Formula  Space group  Case  Functional  Remark  Result  observed
MnP-type IrSi  Pnma, no. 62  neutral V_Ir, μ_Ir at the Ir-rich limit  r2SCAN  -  ΔE_f 1.77 eV  -
Sr2Ir2O7  Fd-3m, no. 227  -  r2SCAN  -  absorptive part of the interband relative permittivity at 0.5 eV 39; absorptive part of the interband relative permittivity at 0.75 eV 33; absorptive part of the interband relative permittivity at 1 eV 18; absorptive part of the interband relative permittivity at 1.25 eV 6.2; absorptive part of the interband relative permittivity at 1.5 eV 2.0; absorptive part of the interband relative permittivity at 2 eV 0.78  -
ordered In0.4Al0.6P0.8As0.2  R3m, no. 160  using the In2Ga3P4As cell parameters  PBEsol  without LO-TO splitting  highest phonon wavenumber at q = 0 (without LO–TO splitting) 437 1/cm  -
TlAsOF4  P21/c  -  r2SCAN  -  occupation n_4p per As atom 1.0; DOS-weighted average of E − E_VBM over occupied As 4p states -5.71 eV; occupation n_2p per O atom 4.9; DOS-weighted average of E − E_VBM over occupied O 2p states -2.12 eV; occupation n_2p per F atom 5.5; DOS-weighted average of E − E_VBM over occupied F 2p states -3.25 eV  -
SrCd(SeO3)2  P21/c  -  r2SCAN  -  E above hull 0.0 meV per atom; atomisation energy per atom 4.08 eV atom⁻¹; ρ 4.59 g/cm3  -
Na3Ca3InP4  P63mc, no. 186  -  r2SCAN  -  static k value 14.9  -
ordered ZnTe0.5S0.5  P-4m2, no. 115  -  r2SCAN  -  clamped-ion permittivity ε_∞ computed with the r2SCAN functional 6.72  -
amorphous As27In10Se63  -  -  r²SCAN with HSE06's shift  a learned potential made the glass  refractive index at 1550 nm 2.880  -
Sc2(CN2)3  R-3c, no. 167  Si_N  r²SCAN with HSE06 band edges  further charges may be stable  zero-phonon line for hole capture in charge state -1 2.92 eV; relaxation energy for hole capture in charge state -1 0.61 eV; avg. phonon energy (h⁺ capture at q = -1) 89 meV; S (Huang–Rhys, lower bound) for h⁺ capture at q = -1 6.8; classical barrier for nonradiative hole capture in charge state -1 2.18 eV; peak photon energy emitted if hole capture by the -1 charge state is radiative 2.31 eV  -
AuRuF7  P21/m, no. 11  -  HSE06+D3  -  V/N 16.0 Å^3/atom  -
Ti3W3Al2C4  P3m1, no. 156  under uniaxial strain of +0.8% in the [0001] direction  MACE-MPA-0 (machine-learned potential)  -  strain energy 0.876 meV per atom; tension-positive uniaxial stress 2.873 GPa  -
NiIrPt2  Cmmm, no. 65  -  r2SCAN  -  absorptive part of the interband relative permittivity at 3 eV 13; absorptive part of the interband relative permittivity at 5 eV 5.8  -
ZnSbF6  R-3  -  r2SCAN  -  absorptive part of the interband relative permittivity at 3 eV 0.00; absorptive part of the interband relative permittivity at 5 eV 0.99  -
Hf4GaO8  F-43m, no. 216  -0.5% isotropic strain within the (001) plane  r2SCAN  -  calculated band-gap energy 0.00 eV  -
LiScPdGe  F-43m, no. 216  -  r²SCAN shifted to the HSE06 gap  -  zero-frequency electronic refractive index 4.26; optical dielectric constant 18.2; refractive index at 589 nm 4.44; absorption threshold for vertical transitions at α = 1 μm⁻¹ 1.29 eV; calculated absorption onset energy minus bandgap 0.50 eV; absorption threshold for vertical transitions at α = 10 μm⁻¹ 1.30 eV  -
amorphous SiZnYNaOx (Si:Zn:Y:Na = 59:23:11:7)  -  -  r²SCAN with HSE06's shift  a learned potential made the glass  calculated Tauc optical gap 5.097 eV; refractive index at 633 nm 1.618  -
Ca5Sn2As6  Pbam, no. 55  C_As, 4g site at (0.13, 0.8, 0), under growth conditions most favorable to the defect  r²SCAN+rVV10 with HSE06 band edges  -  defect formation enthalpy with the Fermi energy at midgap 2.71 eV  -
SnP2S6  R3, no. 146  after r2SCAN+rVV10 structural relaxation  evGW0  -  calculated minimum direct band gap 2.83 eV  -
Cs2LiWF6  Fm-3m, no. 225  -  PBEsol  -  bulk modulus B 42 GPa  -
Ca2Cu2ThS5  C2/m, no. 12  -  r2SCAN  -  average net Bader charge per Ca atom 1.55 e; average net Bader charge per Cu atom 0.43 e; average net Bader charge per Th atom 2.28 e; average net Bader charge per S atom -1.25 e  -
ZnIn2SeS3  Cm, no. 8  -  PBEsol  -  V/N 24.2 Å^3/atom  -
Na2Pd(NO3)4  P21/c, no. 14  -  r2SCAN  -  44 component of the elastic stiffness tensor in Voigt notation 11.3 GPa; 55 component of the elastic stiffness tensor in Voigt notation 8.2 GPa; 66 component of the elastic stiffness tensor in Voigt notation 14.5 GPa; 15 component of the elastic stiffness tensor in Voigt notation 3.7 GPa; 25 component of the elastic stiffness tensor in Voigt notation 2.2 GPa; 35 component of the elastic stiffness tensor in Voigt notation -5.2 GPa  -
ordered ScOCl0.5Br0.5  Pmm2, no. 25  2D slab, 2-layer  HSE06+D3  -  calculated lowest direct band-gap energy E_dir 4.925 eV; hole conductivity effective mass (directional harmonic mean) 1.062 mₑ  -
Cs2B6H6  Fm-3m  -  HSE06  -  calculated minimum direct band gap 5.34 eV; calculated E_g (with SOC) 5.17 eV  -
Zr2TiC2  C2/m, no. 12  neutral V_C (next to 1 Ti and 5 Zr), 30 atoms per supercell  PBEsol  -  D(E) averaged from about 0.4 eV below to about 0.4 eV above E_F 0.580 states/eV per atom  -
LiEuBr4  I41/a  -  r²SCAN+rVV10  -  density of states at the Fermi level 0.61 per eV per atom  -
SrLa2Zn6  P6/mmm, no. 191  -  r2SCAN  -  average net Bader charge per Sr atom 1.33 e; average net Bader charge per La atom 1.36 e; average net Bader charge per Zn atom -0.68 e  -
CuCoCrF6  P-31c, no. 163  -  r²SCAN+U  -  electron effective mass m* 6.70 mₑ  -
Fe2MnSi  Fm-3m, no. 225  -  BEEF-vdW  -  a-axis lattice constant 5.605 Å  a = 5.59 Å (diffraction)
KCaCl3  Cmcm, no. 63  -  r²SCAN+rVV10  -  E_form -2.63 eV atom⁻¹  KCaCl3 (orthorhombic, Pnma): formation enthalpy -1244.3 kJ/mol (298 K)
Sr2(NO3)(OH)3  P-62m  -  r2SCAN  signs depend on the cell's orientation  r11^el 0.25 pm/V  -
V6ReOs  P4/mmm, no. 123  -  r2SCAN  -  average Bader volume per V atom 10.4 Å^3; average Bader volume per Re atom 21.8 Å^3; average Bader volume per Os atom 22.2 Å^3  -